Simulation summary

Compound & Symmetry & System & Functional & Result & experiment \\
\hline
TaO (tantalum(II) oxide) & Pm-3m, cubic & - & r²SCAN & bulk modulus 283 GPa & - \\
r-boron nitride & R3m, rhombohedral & - & HSE & calculated minimum direct band gap 6.117 eV & BN (hexagonal (layered), P63/mmc): smallest direct gap = 6.42 eV (film, 300 K, photocurrent excitation spectroscopy) \\
MgHfN2 & I41/amd, tetragonal & [100] axis strained uniaxially by +1.2% & r²SCAN & volume per atom 11.1 Å^3/atom & - \\
Th2N2Se & P-3m1, trigonal & - & r²SCAN & formation energy -2.20 eV atom⁻¹ & - \\
Cd2ZnSe3(132) slab & Imm2, orthorhombic & outermost layer Se, subsurface Cd2ZnSe, from the bulk band edges & HSE & VBM depth below vacuum 6.17 eV & - \\
Cs2CaPuBr6 & Fm-3m, cubic & - & r2SCAN+rVV10 & CBM effective mass 0.38 m_0 & - \\
TlSe-type InGaTe2 & I4/mcm, tetragonal & - & HSE06 + spin-orbit coupling & σ/τ (undoped, 300 K) 1.0 ×10¹⁸ per Ω m s; σ/τ (undoped, 600 K) 3.4 ×10¹⁸ per Ω m s; σ/τ (undoped, 900 K) 6.5 ×10¹⁸ per Ω m s & - \\
SrY2In3 & P4/mmm, tetragonal & - & r²SCAN & spectral width of the indefinite-permittivity range 0.00 eV; absorptive part ε2 of the interband dielectric function averaged from 800 to 2500 nm 34 & - \\